Computed values

Calculations on antisite Al on the Ho sublattice in rhombohedral holmium aluminium borate (R32, rhombohedral) (under the most favorable growth conditions for the defect) with r²SCAN with HSE06 band edges yield a formation energy with Fermi level in mid gap of 1.93 eV.
With r²SCAN+rVV10, we obtain for the tetragonal TiAlN2(001) [rock salt (100)]/hexagonal YCuO2(11-20) interface a shortest distance across of 1.99 Å and an interface dipole of -0.435 eV.
With DFT (r2SCAN), we obtain for tetragonal TbBi2O4Br (P4/mmm, tetragonal) an electronic permittivity of 5.38, an ionic permittivity of 18.9, a refractive index of 2.32, a birefringence of 0.166, a reflectance below the gap of 0.158 and an electronic polarisability of 19.8 Å³ per formula unit.
With DFT (r2SCAN), we obtain for monoclinic Sr2Si3O8 (P21/c, monoclinic) a shear modulus of 33 GPa and a Young's modulus of 79 GPa.
With DFT (r2SCAN), we obtain for tetragonal La2MgIn5 (I4/mmm, tetragonal) an electrons per atom (filled shells, In 5p) of 1.9 and a band centre from the Fermi level (filled shells, In 5p) of -2.29 eV.
With r²SCAN shifted to the HSE06 gap, we obtain for trigonal FrAsP2O8 (P-3, trigonal) a refractive index at 589 nm (across c) of 1.66 and a refractive index at 589 nm (along c) of 1.70.
Calculations on monoclinic CaZn2Se3 (Cc, monoclinic) with at 0 K, r²SCAN yield a largest clamped Pockels coefficient r of 3.80 pm/V, a largest clamped n³r over the permittivity along the field of 5.35 pm/V and a clamped n³r in the best direction of 47.6 pm/V.
Calculations on an O atom occupying a Br lattice site in tetragonal zinc dibromide (I41/acd, tetragonal) (on the 16d position, fractional coordinates 0, 0.25, 0.0) with DD-RSH-CAM yield a transition level below conduction band (+2/+1) of 5.83 eV, a transition level above valence band (0/-1) of 3.55 eV and a transition level below conduction band (0/-1) of 2.60 eV.
Calculations on Cu2GeSSe2 (Imm2) with DFT (PBEsol) yield a lowest optical phonon at the zone centre (negative if imaginary) of 52.27 cm⁻¹.
Calculations on Sc3Ni2Zn (P4/mmm) (+2.4% biaxial strain in the (100) plane, other dimensions held) with hybrid DFT (HSE06) yield a lowest optical phonon at the zone centre (negative if imaginary) of 84.74 cm⁻¹.
With DFT (r2SCAN), we obtain for monoclinic Y4W2Ge3C3 (C2/c, monoclinic) a states at Fermi level with spin-orbit coupling of 0.35 per eV per atom.
With hybrid DFT (HSE06), we obtain for Hf2ZrC2 (R-3m) an energy of formation of -0.88 eV per atom.
Calculations on Pd3Cu3Au2 (Pmmm) with DFT (r2SCAN) yield a bulk modulus of 168 GPa.
Calculations on orthorhombic CsYCoS3 (Cmcm, orthorhombic) with r²SCAN+rVV10 yield an energy above hull of 0.0 meV/atom, a cohesive energy of 4.84 eV/atom and a density of 3.96 g/cm³.
With DFT (r2SCAN), we obtain for hexagonal LaPdAu4 (P-6m2, hexagonal) a states at Fermi level with spin-orbit coupling of 0.43 per eV per atom.
With MACE-MPA-0 (machine-learned potential), we obtain for Ti2Ir3Ga (P4/mmm) (remark: without LO-TO splitting) a top optical phonon of 269 cm⁻¹.
In the lab, Ba2LaBiO6 (C2/m) shows a band gap of 1.6 eV (optical absorption). In the lab, Ba2LaBiO6 (monoclinic double perovskite, C2/m) shows an optical gap of 1.77 eV (powder, diffuse reflectance). With hybrid DFT (HSE06), we obtain for monoclinic Ba2LaBiO6 (P21/c, monoclinic) a calculated least direct gap of 3.76 eV, a calculated band gap with spin-orbit coupling of 3.48 eV and a calculated least direct gap with spin-orbit coupling of 3.80 eV.
With DFT (r2SCAN), we obtain for ScS (P63/mmc) a reflectance (450 nm) of 21 %, a reflectance (550 nm) of 43 %, a reflectance (633 nm) of 56 % and a reflectance (650 nm) of 58 %.
With optB86b-vdW, we obtain for cubic ZnNbF6 (Fm-3m, cubic) a calculated band gap of 0.00 eV.
Calculations on trigonal IrSF (P3m1, trigonal) with r²SCAN and r²SCAN+rVV10 yield a highest polar longitudinal frequency of 473 cm-1.
With r²SCAN+rVV10, we obtain for orthorhombic Al4As2S3 (Pna21, orthorhombic) a shear modulus of 31 GPa and a Young's modulus of 76 GPa.
With HSE06+D3(BJ), we obtain for monoclinic BiSb3Se6 (Pm, monoclinic) a calculated band gap of 0.51 eV.
Calculations on orthorhombic Sc4TeS2 (Cmcm, orthorhombic) with DFT (r2SCAN) yield an energy of formation of -1.59 eV per atom.
With DFT (r2SCAN), we obtain for rhombohedral MgMnSc4S8 (R3m, rhombohedral) (evaluated at temperature T = 600 K) a frequency below which heat is carried (50%) of 46 cm-1 and a frequency below which heat is carried (90%) of 129 cm-1.